[HSE] TiSTe in P-6m2, hexagonal: calculated VBM–CBM gap = 0.00 eV
[optB88-vdW] Sr2CuP2O8 in C2/m, monoclinic (remark: not the ground state): calculated VBM–CBM gap = 0.00 eV
[LDA] AuAl in P21/m: calculated VBM–CBM gap = 0.00 eV; vs observed: band gap = 0 eV (monoclinic B31, metallic, no gap)
[GGA-PBEsol] Sb4Ta2O11 in P-1, triclinic: calculated VBM–CBM gap = 2.59 eV
[HSE] Y8SiTe4Se3 in R-3m: calculated VBM–CBM gap = 0.00 eV
[GGA-PBEsol] YAu3O6 in C2/m, monoclinic: calculated VBM–CBM gap = 1.03 eV
[r²SCAN] Sr2ScBiO6 in R-3, rhombohedral, on the lattice of Ba2ScBiO6: calculated VBM–CBM gap = 2.28 eV
[r²SCAN] Ra2SrS3 in Immm, orthorhombic: calculated VBM–CBM gap = 2.75 eV
[r²SCAN] La2Pd3Ga9 in C2/c, monoclinic: calculated VBM–CBM gap = 0.00 eV
[DD-r2SCANH with spin-orbit coupling] Y3NbO7 in C2221: calculated VBM–CBM gap = 5.30 eV
[HSE] MgPd2Au2 in C2/m, monoclinic: calculated VBM–CBM gap = 0.00 eV
[HSE] MgSn3Se4S2Cl2 in P-3m1, trigonal: calculated VBM–CBM gap = 1.33 eV
[HSE] Sc4SnBiN2 in P-6m2, hexagonal, (11-20) face, 6.6 Å film: calculated VBM–CBM gap = 0.00 eV
[revPBE0] InB3P2Sb2 in C2, monoclinic: calculated VBM–CBM gap = 1.22 eV
[LDA] Ba2NiO4 in I4/mmm, tetragonal, (001) face, 19.3 Å film: calculated VBM–CBM gap = 0.00 eV
[HSE] strontium zinc oxysulfide (SrZnOS) in Pnma, orthorhombic: calculated VBM–CBM gap = 3.80 eV
[r²SCAN] La6CoRu2 in P21/c, monoclinic: calculated VBM–CBM gap = 0.00 eV
[HSE] CaLaAsSe in R3m, rhombohedral, (11-20) face, 10.7 Å film: calculated VBM–CBM gap = 1.17 eV
[HSE] HgZnS2 in Pmn21: calculated VBM–CBM gap = 1.48 eV
[rVV10] copper(II) metasilicate (CuSiO3) in Pmma, orthorhombic, +3% uniaxial strain along [010] (remark: not the ground state): calculated VBM–CBM gap = 0.46 eV; vs observed: unstrained CuSiO3 (dehydrated dioptase, R-3): band gap = 3.52 eV (powder, 300 K, UV-VIS reflectance)
[LDA] SbTeCl in P63mc, hexagonal: calculated VBM–CBM gap = 0.66 eV
[HSE] KBa3CrTiRu2O12 in Cmme: calculated VBM–CBM gap = 0.90 eV
[r2SCAN+rVV10] C40H26K2O8 in C2/c, monoclinic: calculated VBM–CBM gap = 2.74 eV
[HSE] KLi5Bi2 in P3m1: calculated VBM–CBM gap = 0.39 eV
[LDA] Ti2Mo2S5Se3 in P3m1, +1.12% shear strain between [11-20] and [1-100]: calculated VBM–CBM gap = 0.00 eV
[revPBE] SbF3 in Ama2: calculated VBM–CBM gap = 4.76 eV; vs observed: optical gap = 4.3 eV (UV-vis-NIR absorption edge)
[HSE] C7H6BNO3 in P21/c: calculated VBM–CBM gap = 4.45 eV
[GGA-PBEsol] SrCo2P2 in I4/mmm: calculated VBM–CBM gap = 0.00 eV
[HSE] V5Ru in Cmmm, +1.5% biaxial strain in the (100) plane, other dimensions held: calculated VBM–CBM gap = 0.00 eV
[HSE] ordered Mg0.25Cd0.25Hg0.5Se in P3m1, trigonal, -1% biaxial strain in the (0001) plane: calculated VBM–CBM gap = 0.57 eV
[HSE] Sc8SiSe4S3 in R-3m, rhombohedral: calculated VBM–CBM gap = 0.00 eV
[HSE] RbGeBr2F in P21/m, monoclinic: calculated VBM–CBM gap = 4.41 eV